Simulation summary

alpha-CsSO2F in Pnma by DFT-r2SCAN (remark: without LO-TO splitting) => highest-frequency Γ mode without LO–TO splitting 1182 cm⁻¹
inverse Heusler Mn2FeAl in F-43m, on the lattice of Mn2FeGa by HSE12 (remark: doubtful; without LO-TO splitting) => highest-frequency Γ mode without LO–TO splitting 275 cm⁻¹
TiVO4 in P2_1/c by r²SCAN+U (remark: has imaginary modes; without LO-TO splitting) => highest-frequency Γ mode without LO–TO splitting 812 cm⁻¹
NaCa3RuO6 in R-3c by DFT-r2SCAN (remark: without LO-TO splitting) => highest-frequency Γ mode without LO–TO splitting 684 cm⁻¹
K2CdGeS4 in C2, on the lattice of K2CdSnS4 by DFT-HSE06 (remark: without LO-TO splitting) => highest-frequency Γ mode without LO–TO splitting 377 cm⁻¹
Cd3Zn3S4Te2 in P3m1 by PET-OMat-S (machine-learned potential) (remark: without LO-TO splitting) => highest-frequency Γ mode without LO–TO splitting 305 cm⁻¹
NaIrTe2 in P6_3/mmc, +1.5% biaxial strain in the (0001) plane by PBE0 (remark: without LO-TO splitting) => highest-frequency Γ mode without LO–TO splitting 183 cm⁻¹
RuS2 in P4_2/mnm by HSE12s (remark: without LO-TO splitting) => highest-frequency Γ mode without LO–TO splitting 494 cm⁻¹
zinc-blende MgSe in F-43m by PET-MAD-S 1.6 (machine-learned potential) (remark: without LO-TO splitting) => highest-frequency Γ mode without LO–TO splitting 274 cm⁻¹
AlGaAsSb in R3m by DFT-PBEsol (remark: without LO-TO splitting) => highest-frequency Γ mode without LO–TO splitting 354 cm⁻¹
NbW in Fd-3m by PET-OMAD-S (machine-learned potential) (remark: without LO-TO splitting) => highest-frequency Γ mode without LO–TO splitting 241 cm⁻¹
Ag2NbF8 in C2/m by r²SCAN+rVV10 (remark: has imaginary modes; without LO-TO splitting) => highest-frequency Γ mode without LO–TO splitting 677 cm⁻¹
SrBi2In2O7 in R32 by DFT-r2SCAN (remark: without LO-TO splitting) => highest-frequency Γ mode without LO–TO splitting 764 cm⁻¹
CdMn4Se4Te in Cm by MACE-MPA-0 (machine-learned potential) (remark: not the ground state; without LO-TO splitting) => highest-frequency Γ mode without LO–TO splitting 199 cm⁻¹
La2FeScSe6 in Fm-3m by MACE-MPA-0 (machine-learned potential) (remark: without LO-TO splitting) => highest-frequency Γ mode without LO–TO splitting 288 cm⁻¹
NH4NaPO3F·H2O in Pc by r²SCAN+rVV10 (remark: without LO-TO splitting) => highest-frequency Γ mode without LO–TO splitting 3595 cm⁻¹
Sr3MnSi2O8 in P-3m1 by r²SCAN+U (remark: has imaginary modes; without LO-TO splitting) => highest-frequency Γ mode without LO–TO splitting 1033 cm⁻¹
Sn3SiGe4 in Cm, at 1.5 GPa by PET-OMAD-S (machine-learned potential) (remark: without LO-TO splitting) => highest-frequency Γ mode without LO–TO splitting 338 cm⁻¹
Cd2PbS2Te in Imm2, on the lattice of Cd2HgS2Te by PET-OMat-S+D3(BJ) (machine-learned potential) (remark: without LO-TO splitting) => highest-frequency Γ mode without LO–TO splitting 313 cm⁻¹
Re5Fe in Cmmm by DFT-PBEsol (remark: without LO-TO splitting) => highest-frequency Γ mode without LO–TO splitting 220 cm⁻¹
BaBiAsO6 in P312 by DFT-PBEsol (remark: without LO-TO splitting) => highest-frequency Γ mode without LO–TO splitting 634 cm⁻¹
Ca3AlO in Pm-3m by AM05 (remark: without LO-TO splitting) => highest-frequency Γ mode without LO–TO splitting 276 cm⁻¹
ordered Sn0.25Si0.75 in P-4m2, at 0.5 GPa by DFT-r2SCAN (remark: without LO-TO splitting) => highest-frequency Γ mode without LO–TO splitting 462 cm⁻¹
La4CuIn3 in P4/mmm by PET-OMat-S (machine-learned potential) (remark: without LO-TO splitting) => highest-frequency Γ mode without LO–TO splitting 110 cm⁻¹
Sc4InC2S in P-6m2 by PET-OMat-S (machine-learned potential) (remark: without LO-TO splitting) => highest-frequency Γ mode without LO–TO splitting 540 cm⁻¹
gamma-Zr(H2PO4)(PO4)·2H2O by r²SCAN+rVV10 (remark: without LO-TO splitting) => highest-frequency Γ mode without LO–TO splitting 3612 cm⁻¹
A-type Y2O3 in P-3m1 by DFT (LDA) (remark: without LO-TO splitting) => highest-frequency Γ mode without LO–TO splitting 520 cm⁻¹ [measured: Y2O3 (Ia-3): highest zone-centre phonon = 592 cm⁻¹ (powder, Raman)]
CuAl2O4 spinel by DFT-r2SCAN (remark: has imaginary modes; without LO-TO splitting) => highest-frequency Γ mode without LO–TO splitting 766 cm⁻¹
Ni2AgCuIn2 in P-6m2 by DFT-PBEsol (remark: without LO-TO splitting) => highest-frequency Γ mode without LO–TO splitting 234 cm⁻¹
Ti4RhPd in P4/mmm, -3% biaxial strain in the (001) plane, other dimensions held by PET-OMat-S (machine-learned potential) (remark: without LO-TO splitting) => highest-frequency Γ mode without LO–TO splitting 349 cm⁻¹
LaIn2BiTe4 in P2/m by DFT-r2SCAN (remark: without LO-TO splitting) => highest-frequency Γ mode without LO–TO splitting 134 cm⁻¹
TlSbF4 in C2, -2% biaxial strain in the (001) plane by DFT-HSE06 (remark: without LO-TO splitting) => highest-frequency Γ mode without LO–TO splitting 523 cm⁻¹